Simulation summary

Experiment gives CoSi (P213) a Sommerfeld coefficient of 1 mJ/(mol K²) (at a low temperature, from the heat capacity, on a single crystal). Within r2SCAN+DMFT at 600 K with a fixed double counting, paramagnetic, B20 cobalt monosilicide (P213) is found to have a calculated paramagnetic-phase band gap from dynamical mean-field theory of 0.0 eV, a m*/m_band (DMFT) of 1.28, a DMFT electronic specific heat coefficient per formula unit of 0.9 mJ/(mol K²), an instantaneous local moment from dynamical mean-field theory of 1.279 μB and a long-time local moment from DMFT of 0.07 μB.
PdCu (P-6m2) was studied in PET-OMAD-S (machine-learned potential), where its entropy S at T = 298.15 K equals 69.32 J/(mol K).
PtPd5Zr2 (Pbam) was studied in r²SCAN, where its energy above the convex hull equals 16 meV per atom, its atomization energy per atom equals 5.58 eV per atom, its N(E_F) equals 0.23 per eV per atom, its Sommerfeld parameter γ from the bare DOS at E_F equals 4.32 mJ/(mol K²), its calculated density equals 11.78 g/cm3 and its formation energy with SOC equals -0.873 eV per atom.
Rh5Cr2V (I4/mmm) was studied in r²SCAN, where its energy above the convex hull equals 86 meV per atom, its atomization energy per atom equals 5.06 eV per atom, its N(E_F) equals 1.05 per eV per atom, its Sommerfeld parameter γ from the bare DOS at E_F equals 19.84 mJ/(mol K²) and its calculated density equals 10.25 g/cm3.
ZnIn2Bi (R3m) was studied in r2SCAN+rVV10, where its energy above the convex hull equals 94 meV per atom, its atomization energy per atom equals 2.31 eV per atom, its N(E_F) equals 0.38 per eV per atom, its Sommerfeld parameter γ from the bare DOS at E_F equals 3.56 mJ/(mol K²), its calculated density equals 8.05 g/cm3 and its formation energy with SOC equals 0.069 eV per atom.
Al2V2O7 (C2/c) was studied in r2SCAN+U, where its constant-volume heat capacity at 50 K equals 22 J/(mol K), its constant-volume heat capacity at 100 K equals 64 J/(mol K), its constant-volume heat capacity at 200 K equals 141 J/(mol K), its constant-volume heat capacity at 298 K equals 189 J/(mol K), its constant-volume heat capacity at 600 K equals 246 J/(mol K) and its constant-volume heat capacity at 1000 K equals 263 J/(mol K).
Within r²SCAN, SnLa5 (C2/m) is found to have an energy above the convex hull of 54 meV per atom, an atomization energy per atom of 4.14 eV per atom, a N(E_F) of 1.24 per eV per atom, a Sommerfeld parameter γ from the bare DOS at E_F of 17.58 mJ/(mol K²), a calculated density of 6.68 g/cm3 and a formation energy with SOC of -0.316 eV per atom.
The (010) facet of Fe2YLaCGe2 (Cm) (slab thickness = 6.0 Å) was studied in PBEsol+DMFT, where its Sommerfeld coefficient γ equals 36.659 mJ/(mol K²).
Cu2BaSe2 (I4/mmm) was studied in r²SCAN, where its constant-volume heat capacity at 50 K equals 66.0 J/(mol K), its constant-volume heat capacity at 100 K equals 101.5 J/(mol K), its constant-volume heat capacity at 200 K equals 118.0 J/(mol K), its constant-volume heat capacity at 298 K equals 121.5 J/(mol K), its constant-volume heat capacity at 600 K equals 124.0 J/(mol K) and its constant-volume heat capacity at 1000 K equals 124.5 J/(mol K).
Cu2CaAsP (P3m1) was studied in PBEsol+DMFT, where its Sommerfeld coefficient γ equals 6.840 mJ/(mol K²).
Fe4Cs2SbP3 (Amm2) was studied in PBEsol+DMFT, where its Sommerfeld coefficient γ equals 26.56 mJ/(mol K²).
Within r2SCAN+rVV10, Ag2SrBaAs2 (P-3m1) is found to have a vibrational entropy at 50 K of 42.0 J/(mol K), a vibrational entropy at 100 K of 111.0 J/(mol K), a vibrational entropy at 200 K of 202.8 J/(mol K), a vibrational entropy at 298 K of 260.4 J/(mol K), a vibrational entropy at 600 K of 363.6 J/(mol K) and a vibrational entropy at 1000 K of 439.2 J/(mol K).
Ag2Y2Se3S (Cm) was studied in r²SCAN, where its constant-volume heat capacity at 50 K equals 84.0 J/(mol K), its constant-volume heat capacity at 100 K equals 147.2 J/(mol K), its constant-volume heat capacity at 200 K equals 183.2 J/(mol K), its constant-volume heat capacity at 298 K equals 192.0 J/(mol K), its constant-volume heat capacity at 600 K equals 197.6 J/(mol K) and its constant-volume heat capacity at 1000 K equals 199.2 J/(mol K).
Within PBEsol+DMFT, PdPtHfSc (F-43m) is found to have a Sommerfeld coefficient γ of 7.468 mJ/(mol K²).
Y2Pd4GaGe3 (P-4m2) was studied in r²SCAN, where its energy above the convex hull equals 28 meV per atom, its atomization energy per atom equals 4.75 eV per atom, its N(E_F) equals 0.49 per eV per atom, its Sommerfeld parameter γ from the bare DOS at E_F equals 11.5 mJ/(mol K²) and its calculated density equals 8.13 g/cm3.
Within r2SCAN+rVV10, La8GaSb5 (I-4) is found to have an energy above the convex hull of 8 meV per atom, an atomization energy per atom of 4.84 eV per atom, a N(E_F) of 1.06 per eV per atom, a Sommerfeld parameter γ from the bare DOS at E_F of 34.9 mJ/(mol K²), a calculated density of 6.62 g/cm3 and a formation energy with SOC of -1.213 eV per atom.
Al5Nb (P6322) was studied in PBEsol+DMFT, where its Sommerfeld coefficient γ equals 12.726 mJ/(mol K²).
Within r²SCAN, WMgYNaO6 (P21) is found to have a vibrational entropy at 50 K of 10 J/(mol K), a vibrational entropy at 100 K of 42 J/(mol K), a vibrational entropy at 200 K of 121 J/(mol K), a vibrational entropy at 298 K of 189 J/(mol K), a vibrational entropy at 600 K of 339 J/(mol K) and a vibrational entropy at 1000 K of 460 J/(mol K).
Within r²SCAN, Zn2RuY (P21/m) is found to have an energy above the convex hull of 63 meV per atom, an atomization energy per atom of 3.65 eV per atom, a N(E_F) of 0.55 per eV per atom, a Sommerfeld parameter γ from the bare DOS at E_F of 5.20 mJ/(mol K²) and a calculated density of 7.56 g/cm3.
Within r²SCAN, GaScGe2 (P4/mmm) is found to have an energy above the convex hull of 131 meV per atom, an atomization energy per atom of 3.99 eV per atom, a N(E_F) of 0.38 per eV per atom, a Sommerfeld parameter γ from the bare DOS at E_F of 3.56 mJ/(mol K²) and a calculated density of 6.10 g/cm3.
VMoTe4 (P-6m2) was studied in PBEsol+DMFT, where its Sommerfeld coefficient γ equals 21.246 mJ/(mol K²).
Within r²SCAN, Pd2RhSc (P4/mmm) is found to have an energy above the convex hull of 66 meV per atom, an atomization energy per atom of 5.14 eV per atom, a N(E_F) of 1.03 per eV per atom, a Sommerfeld parameter γ from the bare DOS at E_F of 9.68 mJ/(mol K²) and a calculated density of 9.74 g/cm3.
Within r²SCAN, Al7Hf (Fm-3m) is found to have an energy above the convex hull of 72 meV per atom, an atomization energy per atom of 4.09 eV per atom, a N(E_F) of 0.50 per eV per atom, a Sommerfeld parameter γ from the bare DOS at E_F of 9.52 mJ/(mol K²), a calculated density of 4.59 g/cm3 and a formation energy with SOC of -0.148 eV per atom.
Within PBEsol+DMFT, Cd2Co2AuRhTa2 (P-4m2) (superlattice period 2 + 2) is found to have a Sommerfeld coefficient γ of 33.280 mJ/(mol K²).